First-principles data

We ran r2SCAN+rVV10 on niobium(110) on lanthanum oxide (0001) (remark: this method failed a lab check: a work of adhesion's change between two substrates) and found that its work of separation is 1.61 J/m², its work of adhesion (at most twice the metal's surface energy) is 1.61 J/m² and its contact angle is 110 degrees.
We ran rev-vdW-DF2 on SnHfMoS6 in P3m1 (under 4 GPa) and found that its volume is 19.4 Å³ per atom.
We ran r²SCAN on HfFeNiSi2 in I-4m2 ([001] axis strained uniaxially by -0.8%) and found that its volume is 13.2 Å³ per atom.
We ran r²SCAN on Ca8Mg2Ag in C2/m and found that its resistivity times mean free path along worst axis is 19.1 ×10⁻¹⁶ Ω m².
We ran OFR2 on PtVMoS6 in Cm (in the PtVMoSe6 lattice) and found that its density of states within about 0.2 eV of the Fermi level is 0.450 states/eV per atom.
When MoNi2Al in P4/mmm is calculated with SCAN+rVV10, the volume is 12.1 Å³ per atom.
When NbV2Rh in Ama2 is calculated with r²SCAN, the nearest neighbours (Nb–V) is 2.43 Å, the nearest neighbours (V–V) is 2.44 Å and the nearest neighbours (V–Rh) is 2.69 Å.
We ran PBEsol on Rb2GeBr2I2 in I4/mmm and found that its hole mass (harmonic mean over directions) is 0.147 m_e.
When Te_As in Ti2RhIrAs2 in Pm (site at 0.37 0 0.12, multiplicity 1, Wyckoff letter a) is calculated with r2SCAN with HSE06 band edges (remark: further charges may be stable), the transition level above valence band (+1/0) is 1.71 eV and the transition level below conduction band (+1/0) is 0.01 eV.
When LuBiO4(010) in C2/c (terminated by 2 O over Lu) is calculated with r²SCAN, the surface energy is 1.01 J/m².
We ran r²SCAN on Ti6FeGe2 in P-62m and found that its states at the Fermi level is 0.77 per eV per atom.
We ran r2SCAN+rVV10 on C6H3FeN2O5 in C2/c and found that its net moment is 0.00 μB per atom.
We ran r²SCAN on DyRuGa3 in Pm-3m and found that its mean Bader charge (Dy) is 1.49 e, its mean Bader charge (Ru) is -0.98 e and its mean Bader charge (Ga) is -0.17 e.
We ran r2SCAN+U on copper selenite in P21/c and found that its theoretical least direct gap is 2.08 eV.
As measured, Ba0.25Sr0.75TiO3 (alloy, Pm-3m) has a band gap of 3.4 eV (film, UV-vis spectrophotometry). We ran r2SCAN+rVV10 on BaSr3Ti4O12 in R3m and found that its theoretical band gap is 2.41 eV.
We ran r²SCAN on a-Ta0.6La0.4O2.1 on top of Si3Ge (remark: a learned potential made the glass; this method failed its lab check) and found that its insulator density is 6.971 g/cm³ and its insulator's optical permittivity is 3.985.